Computed values

With rVV10, we obtain for Cu₂InSn (space group Pmc2₁) (remark: doubtful: it includes the strain energy of another functional's geometry) a relative energy vs. the Pmmn polymorph of 38.19 meV per atom.
With r2SCAN+rVV10, we obtain for Ca₄SbTe₂I (space group I4/mmm) a V/N of 32.5 Å³ per atom.
With WC, we obtain for LaPdGa5 (space group P4/mmm) (remark: doubtful) an average DOS within approximately ±0.2 eV of the Fermi level of 0.444 states/eV per atom.
With r2SCAN, we obtain for CaRuIr₂Ga₄ (space group R-3m) a Fermi-level DOS projected onto Ca 3d orbitals (per eV per Ca atom) of 0.17, a Fermi-level DOS projected onto Ru 4d orbitals (per eV per Ru atom) of 0.73, a Fermi-level DOS projected onto Ir 5d orbitals (per eV per Ir atom) of 0.47, a Fermi-level DOS projected onto Ga 4s orbitals (per eV per Ga atom) of 0.052 and a Fermi-level DOS projected onto Ga 4p orbitals (per eV per Ga atom) of 0.17.
With PBEsol, we obtain for ZnMoO₄ (space group P2₁/c) (under biaxial strain of -0.5% in the (001) plane) (remark: without LO-TO splitting) a maximum zone-center phonon frequency (no LO-TO splitting) of 999 cm⁻¹. In the lab, unstrained ZnMoO4 (P2/c) shows a highest zone-centre phonon of 878 cm⁻¹ (powder, FT-Raman).
Calculations on La3Pt4Ge2Si2 (space group Immm) with r2SCAN yield an average DOS within approximately ±0.4 eV of the Fermi level of 0.592 states/eV per atom.
Calculations on Sr₂SbO₂Te₂ (space group C2/m) with r2SCAN+rVV10 yield an optical absorption per unit volume of a small spherical particle in water between 400 and 700 nm of 6.4 μm²/μm³ and an optical absorption per unit volume of a small spherical particle in water between 700 and 1350 nm of 2.6 μm²/μm³.
Calculations on VMoP₂ (space group Pmc2₁) with r2SCAN yield a Mo NQCC (absolute value) of 3.60 MHz and a highest zero-field quadrupole resonance frequency of the Mo nuclei of 1.05 MHz.
With r2SCAN, we obtain for TaFe₂Ni₉ (space group P4/mmm) a V/N of 11.2 Å³ per atom.
With PBEsol, we obtain for MnFe₃PdPt₅ (space group Pmm2) (with the lattice vectors of MnFe₃PdNi₅) (remark: doubtful) a net spin moment of 0.50 μB per atom.
Calculations on ThSb (space group Fm-3m) with r2SCAN+rVV10 yield an ε1 at 633 nm of 6.2 and a dielectric loss factor ε″ at 633 nm wavelength of 4.6.
Calculations on FeGe (space group Pnma) with r2SCAN yield a bulk modulus of 131 GPa. As measured, FeGe (cubic B20, P213) has a bulk modulus of 130 GPa (295 K, high-pressure synchrotron powder diffraction).
With r2SCAN+rVV10 with HSE06 band edges, we obtain for F-43m LiAlSi(100) on P-1 Nb2Se9(001) a valence band lineup (LiAlSi measured from Nb₂Se₉) of 0.90 eV and a conduction band lineup (LiAlSi measured from Nb₂Se₉) of -0.12 eV.
Calculations on sodalite-type Sr₄Al₆O₁₂Se with r2SCAN yield a frequency of the most intense IR-active phonon of 863 cm⁻¹, an integrated molar absorption coefficient of the strongest IR band of 6649 km/mol, a total integrated IR intensity of 12688 km/mol and a wavenumber of the highest-lying longitudinal polar phonon of 929 cm⁻¹.
With r2SCAN, against HSE06's band edges, we obtain for interstitial N in zinc-blende InP (space group F-43m) a donor ionisation energy (EC − ED) of 0.68 eV, an acceptor ionisation energy (EA − EV) of 1.34 eV and a depth of the defect's deepest level from the nearer band edge of 0.67 eV.
With SG4, we obtain for In₂AlGaAs₂Sb₂ (space group Pm) a min. optical phonon freq. at Γ (imag. as negative) of 37.73 cm⁻¹.